Compound, Symmetry, Case, Functional, Remark, Result, experiment
rhombohedral HgAg3Na3Cl8, R-3m, -, HSE, -, calculated min. direct gap 3.42 eV; calculated band gap with SOC 3.39 eV; calculated minimum direct band gap with spin-orbit coupling 3.39 eV, -
orthorhombic BiO4I, Pca21, "Va_O, 4a position with (x, y, z) = (0.12, 0.22, 0.39)", r²SCAN+rVV10 with HSE06 band edges, further charges may be stable, (0/2+) thermodynamic transition level above the valence band edge 1.50 eV; (0/2+) thermodynamic transition level below the conduction band edge 2.04 eV, -
2H-WTe2, -, -1.6% [0001] uniaxial strain, r²SCAN+rVV10, without LO-TO splitting, ω_max(Γ) 248 cm⁻¹, -
cubic Al7Mg, Fm-3m, -, r²SCAN, -, crystallographic density Dx 2.67 g/cc; E_hull (compound itself excluded from the hull) 20 meV per atom; atomisation energy per atom 3.34 eV per atom; N(EF) 0.30 per eV per atom, -
hexagonal Pt2YB(10-10), P6222, -, r²SCAN, -, surface energy γ 1.82 J/m², -
C40 TiSi2, P6222, -, optB88-vdW, -, volume 14.4 Å³/atom, TiSi2 (Fddd): volume 14.14 Å³/atom (diffraction)
monoclinic Sr4PN3, Cm, -, PET-OMAD-S (machine-learned potential), -, Debye temperature from elastic wave velocities 286.7 K, -
monoclinic YCN2F, P21/m, -, r²SCAN, -, NN C–N separation 1.21 Å; NN Y–F separation 2.32 Å, -
a-AlHfO (atomic ratio Al:Hf:O = 25:12.5:62.5), -, Ga_Al, HSE, this method missed its lab check; a learned potential made the glass; only 3 of 6 sites gave a value; often inside a band, SD of vertical charge transition level from E_VBM across defect sites (q: -1 → -2) 0.21 eV, -
monoclinic BiSiF7, P21, -, r²SCAN, -, mean onsite force constant of the bismuth atoms 206 N/m; mean onsite force constant of the silicon atoms 598 N/m; mean onsite force constant of the fluorine atoms 160 N/m, -
triclinic V6O7F5, P1, -, r²SCAN+U, -, energy above the hull (EAH) 24 meV per atom; crystallographic density Dx 4.39 g/cc, -
zinc-blende InP, F-43m, "interstitial Au, in the growth that favours it most", r²SCAN+rVV10 with HSE06 band edges, -, ΔHf (EF = E_VBM + Eg/2) 1.77 eV, -
ZrNbB2, Amm2, -, r²SCAN, -, unscreened Drude plasma energy 4.63 eV; minimum unscreened ħω_p over polarizations 3.25 eV; lowest plasmon frequency 20.56 eV; solar absorptance of an opaque sample 48 %; VLT (10 nm film) 26 %; hyperbolic bandwidth 0.12 eV, -
diamond cubic Si, Fd-3m, Er on Si's site, r²SCAN with HSE06 band edges, -, number of unpaired electrons outside 4f shells in charge state +1 0.00; number of unpaired electrons outside 4f shells in charge state 0 1; number of unpaired electrons outside 4f shells in charge state -1 0.00, -
GeNb4Se8, P63/mmc, -, r²SCAN, -, volume 22.9 Å³/atom, -
tetragonal CdLiPTe4, I-4, -2.4% [110] uniaxial strain, HSE, -, volume 34.1 Å³/atom, -
Cs2ThU3O12, R-3m, -, r²SCAN shifted to the HSE06 gap, -, n(E ⊥ c) at 589 nm 2.00; index of refraction along c at a wavelength of 589 nm 1.99, -
MAX-phase Ti2GeC, -, -, HSEsol, -, volume 12.8 Å³/atom, -
rock-salt SrSe, Fm-3m, free holes, r²SCAN with spin–orbit coupling, -, maximum power factor divided by relaxation time at 300 K 6.3 ×10¹⁰ W/(m K² s); maximum power factor divided by relaxation time at 600 K 18 ×10¹⁰ W/(m K² s); maximum power factor divided by relaxation time at 900 K 38 ×10¹⁰ W/(m K² s), -
tetragonal NbNaO3, P4/mbm, -, r²SCAN, -, energy above the hull (EAH) 15 meV per atom; atomisation energy per atom 5.93 eV per atom; crystallographic density Dx 4.58 g/cc, NbNaO3 (natroniobite): density 4.4 g/cm³ (natural mineral)
orthorhombic BiHSe2O6, Cmc21, free holes, r²SCAN with spin–orbit coupling, -, maximum power factor divided by relaxation time at 300 K 9.0 ×10¹⁰ W/(m K² s); maximum power factor divided by relaxation time at 600 K 14 ×10¹⁰ W/(m K² s); maximum power factor divided by relaxation time at 900 K 16 ×10¹⁰ W/(m K² s), -
hexagonal Ir6YSi4, P-6m2, -, r²SCAN, -, Y 4d PDOS at EF (states/eV/Y atom) 0.20; Ir 5d PDOS at EF (states/eV/Ir atom) 0.35; Si 3p PDOS at EF (states/eV/Si atom) 0.098, -
LiSr2SiO4F, P21/m, at 300 K, r²SCAN, -, a-axis lattice thermal conductivity of a single 100 nm grain 1.2 W/m-K; intragrain lattice thermal conductivity along b for a grain size of 100 nm 1.6 W/m-K; c-axis lattice thermal conductivity of a single 100 nm grain 1.4 W/m-K, -
tetragonal Ru2YGe2(001), I4/mmm, "outermost layer half a plane of Y, subsurface Ge", r²SCAN, -, outward shift δz of outer Y atoms with respect to mid-slab -0.57 Å, -
monoclinic C16H12FeN8, C2/c, -, r²SCAN+rVV10, -, mean Fe Bader volume 7.8 Å^3; mean C Bader volume 9.6 Å^3; mean N Bader volume 16.2 Å^3; mean H Bader volume 6.5 Å^3, -
orthorhombic CuSrN, Pnma, -, r²SCAN, -, frequency of the highest polar LO mode 769 cm⁻¹, -
monoclinic C9H5CrNO4, P21/c, "Va_N, host decomposition products as atomic reservoirs", r²SCAN+rVV10 with HSE06 band edges, -, ΔHf (EF = E_VBM + Eg/2) 2.19 eV, -
tetragonal Li2KAsSe4, I-42m, "Ba_K, in the growth environment that most promotes this defect", r²SCAN+rVV10 with HSE06 band edges, further charges may be stable, energy of formation for net charge +1 with the electron chemical potential at the VBM -0.79 eV; energy of formation for net charge 0 with the electron chemical potential at the VBM 0.88 eV, -
niobium(110) on an yttrium tantalate (010) substrate, -, -, r²SCAN+rVV10, -, interfacial distance 1.59 Å, -
Fe6PdPt, P4/mmm, -, EAM (force field), -, volume 12.3 Å³/atom, -
tetragonal SnPd7As2Te2, I4/mmm, -, HSE, -, calculated band-gap energy 0.00 eV, -
Y3Sb, P42/n, -, r²SCAN+rVV10, -, logarithmic derivative of the magnetic moment with respect to volume 0.12, -